Simulation summary

| compound | symmetry | system | experiment | functional | remark | result |
|---|---|---|---|---|---|---|
| ZnFe2(SO4)4·14H2O | P-1 | - | - | r2SCAN+U+rVV10 | - | distance to the next valence band of its spin 0.01 eV |
| AgTlSe | Pnma | - | - | r2SCAN meta-GGA | - | strongest infrared line 112 cm-1; strongest infrared line's intensity 180 km/mol; total infrared intensity 589 km/mol; highest polar longitudinal frequency 152 cm-1 |
| chalcopyrite-ordered In$_{0.5}$Ga$_{0.5}$As(0 0 1) slab | - | outermost layer a half layer of As, subsurface InGa, from the bulk band edges | - | HSE06 hybrid DFT | - | surface electron affinity 4.42 eV |
| Pt$_{3}$Ti$_{2}$ | Cmcm | - | - | MACE-MPA-0 (machine-learned potential) | - | energy of formation -0.92 eV/atom |
| GaInMgF$_{6}$ | P312 | electrons as charge carriers | - | HSE06 with spin–orbit coupling | - | Seebeck coefficient at 900 K (doping 1e+18 per cm³) -722 μV/K; Seebeck coefficient at 900 K (doping 1e+19 per cm³) -524 μV/K; Seebeck coefficient at 900 K (doping 1e+20 per cm³) -327 μV/K; Seebeck coefficient at 900 K (doping 1e+21 per cm³) -144 μV/K |
| NiFePt$_{2}$Ca$_{4}$N$_{2}$ | I4/mmm | +1.6% biaxial strain in the (001) plane | - | MACE-MPA-0 (machine-learned potential) | - | energy relative to the unstrained cell 5.001 meV/atom; mean in-plane stress, positive in tension 2.768 GPa |
| B2 AuMg | - | - | volume = 17.31 Å³/atom (diffraction) | r2SCAN meta-GGA | - | volume 17.5 Å³/atom |
| Nb$_{3}$SnS$_{6}$ | P6$_{3}$22 | - | - | r2SCAN meta-GGA | - | mean Bader charge (Sn) 1.20 e; mean Bader charge (Nb) 1.60 e; mean Bader charge (S) -1.00 e |
| Ga$_{2}$Co$_{5}$Fe(1 1 2) slab | P4/mmm | - | - | r2SCAN meta-GGA | - | surface energy 2.11 J/m2 |
| MnW(PO4)2 | P21/m | - | - | r2SCAN+U and HSE06 | - | electronic permittivity 3.21; ionic permittivity 4.08; refractive index 1.79; birefringence 0.057; reflectance below the gap 0.081; electronic polarisability 14.9 Å³ per formula unit |
| film of fcc Ac(111) on hexagonal K$_{3}$Sb(0001) | - | - | - | r2SCAN+rVV10 | this method failed a lab check: work of separation | work of separation 0.462 J/m² |
| PtC$_{6}$N$_{4}$H$_{12}$Cl$_{2}$ | P$\bar{1}$ | - | - | r2SCAN+rVV10 | - | mean electron mass 6.60 m_e |
| NiAs-type CoS | P6$_{3}$/mmc | - | - | r2SCAN meta-GGA | - | computed band gap 0.00 eV |
| Lu$_{3}$Se$_{4}$O$_{12}$F | P6$_{3}$ | at 600 K | - | r2SCAN meta-GGA | - | median free path (heat carriers) 10 nm; median speed (heat carriers) 1.8 km/s; median lifetime (heat carriers) 3.5 ps |
| CuCaGe$_{2}$O$_{6}$ | C2/c | - | - | r2SCAN+U | - | energy above hull 34 meV/atom; density 4.79 g/cm³ |
| V$_{2}$Mg$_{2}$O$_{7}$ | P$\bar{1}$ | Mg$_{\mathrm{V}}$, site 2i at 0.36 0.29 0.86 | - | HSE06 hybrid DFT | - | zero phonon line (hole capture at charge -1) 2.40 eV; relaxation energy (hole capture at charge -1) 1.88 eV; mean phonon energy (hole capture at charge -1) 61 meV; lower bound on the Huang Rhys factor (hole capture at charge -1) 30.7; classical barrier to nonradiative capture (hole capture at charge -1) 0.04 eV |
| AgLaO$_{2}$(11$\bar{2}$0) slab | P6$_{3}$/mmc | outermost layer AgLaO2, subsurface AgLaO2, from the bulk band edges | - | r2SCAN meta-GGA | - | surface ionization energy 4.71 eV |
| AuTeO4 | Cmmm | - | - | r2SCAN+rVV10 | - | field gradient Vzz (Te) 8.47 ×10²¹ V/m² |
| ordered BaTe$_{0.75}$Se$_{0.25}$ | Cmmm | at 600 K | - | r2SCAN+rVV10 | - | lattice thermal conductivity (a) 2.2 W/(m K); lattice thermal conductivity (b) 2.0 W/(m K); lattice thermal conductivity (c) 2.4 W/(m K) |
| Ga$_{2}$CuNiCa | I$\bar{4}$m2 | - | - | r2SCAN meta-GGA | - | energy of formation -0.37 eV/atom |
| Sn$_{2}$VS$_{6}$ | R$\bar{3}$ | on the lattice of ZrSn2S6 | - | r2SCAN+D3(BJ) | - | lowest optical phonon at the zone centre (negative if imaginary) -153.9 cm⁻¹ |
| SiO$_{7}$N$_{2}$ | P2$_{1}$ | - | - | r2SCAN+rVV10 | - | net moment 0.00 μB/atom |
| Sn$_{4}$Ir$_{2}$Sr$_{3}$ | C2/m | - | - | r2SCAN meta-GGA | - | elastic constant (C11) 71.6 GPa; elastic constant (C12) 51.3 GPa; elastic constant (C13) 26.7 GPa; elastic constant (C22) 112 GPa; elastic constant (C23) 27.1 GPa; elastic constant (C33) 120 GPa |
| RhNiCrMo | Pmmm | - | - | r2SCAN with spin–orbit coupling | - | orbital moments (spins along b, Ni) 0.019 μB; orbital moments (spins along b, Rh) 0.008 μB |
| Mg3Cu2Al7 | R-3m | - | - | r2SCAN meta-GGA | - | states at the Fermi level 0.28 per eV per atom |
| Au$_{3}$La$_{5}$ | C2/m | - | - | r2SCAN meta-GGA | - | energy of formation -0.65 eV/atom |
| Ge2Te3 | P-31m | neutral Ge vacancy, site 2e at 0 0 0.17, Ge-rich | - | r2SCAN+rVV10 | - | defect formation energy 1.39 eV |
| HgCs$_{2}$I | Cmcm | - | - | r2SCAN+rVV10 | - | states at Fermi level with spin-orbit coupling 0.43 per eV per atom |
| Ra$_{2}$Rb$_{2}$O$_{3}$ | C2/m | - | - | r2SCAN+rVV10 | - | mean Bader charge (Rb) 0.76 e; mean Bader charge (Ra) 1.46 e; mean Bader charge (O) -1.48 e |
| Ru$_{2}$Zn$_{3}$La$_{4}$Sr$_{6}$O$_{20}$ | P1 | 99Ru Mössbauer spectroscopy | - | r2SCAN meta-GGA | - | mean isomer shift against Ru metal 0.07 mm/s |
| TlCdIrH$_{6}$ | P312 | - | - | HSE06 hybrid DFT | - | computed band gap 2.23 eV |
| thortveitite-type In$_{2}$Si$_{2}$O$_{7}$ | - | Ru$_{\mathrm{In}}$, 1 in 6 | - | r2SCAN meta-GGA | - | net spin moment of the cell 1 μB; largest spin moment on one atom 0.718 μB |